VTi [P4/nmm] by r²SCAN → shortest V–V distance 2.66 angstrom, shortest Ti–V bond length 2.73 angstrom
Ti2BiKO6 [Pma2] by MS2 → magnetic moment per atom 0.0 μ_B/atom
Ni2Mg3Si3 [Cmcm] by r²SCAN → λ at the reflectance dip 480 nm, reflectivity at the dip wavelength 46 %
Pu3CaK2O12 [P-1] by r²SCAN+U → shortest Pu–O bond length 1.76 angstrom, shortest Ca–O bond length 2.50 angstrom, shortest K–O bond length 2.59 angstrom
Co2AgAl4 [R-3m], (11-20) surface, 5.6 Å film by MS0 (remark: doubtful: it includes the strain energy of another functional's geometry) → E_surf 1.5 J/m^2
InNb5 [P4/mmm] by GGA-PBEsol → lowest optical phonon frequency at Γ (imaginary shown as negative) 88.64 1/cm, phonon-limited basal-plane resistivity at room temperature 20.82 uOhm cm, phonon resistivity ρph parallel to c at room temperature 43.02 uOhm cm, electron-phonon coupling strength λ 0.521, mean free path of electrons at room temperature 5.012 nm
Sn2NpNa3Se6 [C2/m] by r²SCAN+rVV10 → Np 6d contribution to N(EF) in states per eV per Np atom 0.15, Np 5f contribution to N(EF) in states per eV per Np atom 0.50, Sn 5s contribution to N(EF) in states per eV per Sn atom 0.49, Sn 5p contribution to N(EF) in states per eV per Sn atom 0.026, Se 4p contribution to N(EF) in states per eV per Se atom 0.33
Ru4Ba3O12 [Im-3m], double counting: following, bands: r2scan, kelvin: 600 by r²SCAN+DMFT at 600 K, paramagnetic, with an assumed rate for phonons → DMFT resistivity at 600 K 148 uOhm cm
Cm ScAl3N4(010) [wurtzite (11-20)] on I-42d CaGeN2(100) by r²SCAN+rVV10 with HSE06 band edges → valence band offset Ev(ScAl3N4) − Ev(CaGeN2) -0.73 eV, conduction band offset Ec(ScAl3N4) − Ec(CaGeN2) 0.30 eV
Ta2CrO6 [C2/m] by r²SCAN+U → theoretical VBM–CBM gap 1.6 eV
Fe4CoPdMn2 [I4/mmm] by GGA-PBEsol (remark: doubtful) → volume per atom 11 Å3/atom
YOF [P2_1/c], point defect Hf_Y by r²SCAN with HSE06 band edges → ZPL energy for hole capture by the 0 charge state 5.71 eV, structural relaxation energy after a defect of charge 0 captures a hole 1.50 eV, ⟨ħω⟩ (h⁺ capture, initial q = 0) 57 meV, lower limit on the Huang–Rhys factor for hole capture by a center of charge 0 26.3, photoluminescence peak energy for radiative recombination of a valence-band hole with the defect in charge state 0 4.21 eV
ScNaS2 [R-3m], holes by r²SCAN + SOC → thermopower S with 1e+18 carriers/cm³ at 600 K 646 μV K⁻¹, thermopower S with 1e+19 carriers/cm³ at 600 K 448 μV K⁻¹, thermopower S with 1e+20 carriers/cm³ at 600 K 258 μV K⁻¹, thermopower S with 1e+21 carriers/cm³ at 600 K 96 μV K⁻¹
IrMgY2O6 [P2_1/c] by HSE → magnitude of the largest Ir magnetic moment within atomic spheres 0.51 μ_B
AlGa7O12 [P-1], point defect H_i, at the chemical potential limit most favorable to the defect by r²SCAN with HSE06 band edges → energy of formation for net charge +1 with the electron chemical potential at the VBM -2.08 eV, energy of formation for net charge -1 with the electron chemical potential at the VBM 6.35 eV
Cu2VO5 [Pnnm] by r²SCAN → band gap pressure coefficient 3.2 meV/GPa, theoretical ∂Eg/∂(ln V) -0.22 eV, theoretical rate of change of the minimum vertical gap with the natural logarithm of volume -0.32 eV, slope of ln(magnetic moment) vs. ln(volume) 0.70, bulk modulus (K) 69.8 GPa
Y4IrAl12 [Im-3m] by r²SCAN (remark: metallic, and in good metals electrons carry most of the heat) → B/G ratio 1.29, speed of sound (longitudinal) 6.43 km/s, sound velocity vT (shear mode) 3.97 km/s, Debye velocity 4.38 km/s, Debye temperature 490 K, minimum lattice thermal conductivity 1.1 W m⁻¹ K⁻¹
AlFe [R-3m] by r²SCAN → slope of ln(magnetic moment) vs. ln(volume) 0.71, bulk modulus (K) 134 GPa [experiment: AlFe (Pm-3m): bulk modulus = 152 GPa]
Sc2S [P4/nmm], -0.75% biaxial strain parallel to (100) by r²SCAN (remark: without LO-TO splitting) → highest optical phonon frequency at Γ 353 1/cm
Ac2Pt3GaSi4 [P-4m2] by r²SCAN → per-atom electron population of the occupied Ga(4s) states 1.0, EF-referenced center of mass of the occupied Ga 4s partial DOS -6.99 eV, per-atom electron population of the occupied Ga(4p) states 2.1, EF-referenced center of mass of the occupied Ga 4p partial DOS -4.56 eV, per-atom electron population of the occupied Si(3p) states 2.7, EF-referenced center of mass of the occupied Si 3p partial DOS -3.79 eV
PtBa2Ge [P2_1/m] by r²SCAN → colour parameter L* 70, a* -2, yellowness (b*) 1, CIE 1976 a,b chroma 2
TiWZr2Si4 [Pm] by MACE-MPA-0 (machine-learned potential) → lowest optical phonon frequency at Γ (imaginary shown as negative) 93.91 1/cm
Cu2AgPSe4 [I-42m], electrons by HSE06 + SOC → maximum PF/τ at room temperature 4.7 ×10¹⁰ W/(m K² s), maximum PF/τ at 600 K 15 ×10¹⁰ W/(m K² s), maximum PF/τ at 900 K 28 ×10¹⁰ W/(m K² s)
SrLaMgZn [F-43m] by r²SCAN → bulk modulus 32 GPa
C6H4CdN4S2 [P2_1/m], electrons by r²SCAN + SOC (remark: The electrons are so heavy that they may hop rather than move in bands, which the calculation assumes) → maximum PF/τ at room temperature 8.3 ×10¹⁰ W/(m K² s), maximum PF/τ at 600 K 9.0 ×10¹⁰ W/(m K² s), maximum PF/τ at 900 K 7.8 ×10¹⁰ W/(m K² s)
paratellurite (TeO2) by r²SCAN → formation energy -1.1 eV atom⁻¹ [experiment: formation enthalpy = -77.3 kcal/mol (298 K)]
AuNb8 [I4/mmm], -2% biaxial strain parallel to (001) by GFN1-xTB (tight binding) → ΔE vs. the undeformed cell 4.035 meV atom⁻¹, mean in-plane stress (negative in compression) -1.817 GPa
Zr4C3S [Cmmm] by r²SCAN → formation energy -1.2 eV atom⁻¹
amorphous Mg44Al34B14Si8 oxide by r²SCAN+rVV10 (remark: a learned potential made the glass; this method failed its lab check; its conductivities tend to be low) → κAF at room temperature 1.25 W m⁻¹ K⁻¹, α(300 K) 0.514 mm²/s
LaCaSe2 [I4_1/amd] by r²SCAN+rVV10 → bare intraband plasma frequency ħω_p 3.77 eV, lowest of the three principal unscreened plasma energies 3.19 eV, lowest plasmon energy ħω_pl 1.60 eV, energy width of the transparent range above the plasmon 0.03 eV, opaque-surface solar absorptance α_sol 61 %, visible transmittance T_vis at a film thickness of 10 nm 79 %
Ba8SrSb6 [R-3] by HSE → theoretical VBM–CBM gap 0.7 eV
MgPd4In3 [I4/mmm] by r²SCAN → modulus of rigidity (G) 37.5 GPa, elastic modulus (E) 102 GPa, Poisson coefficient 0.37, mass per unit volume 9.67 g/cm3, bulk modulus (K) 127 GPa, universal anisotropy factor AU 2.6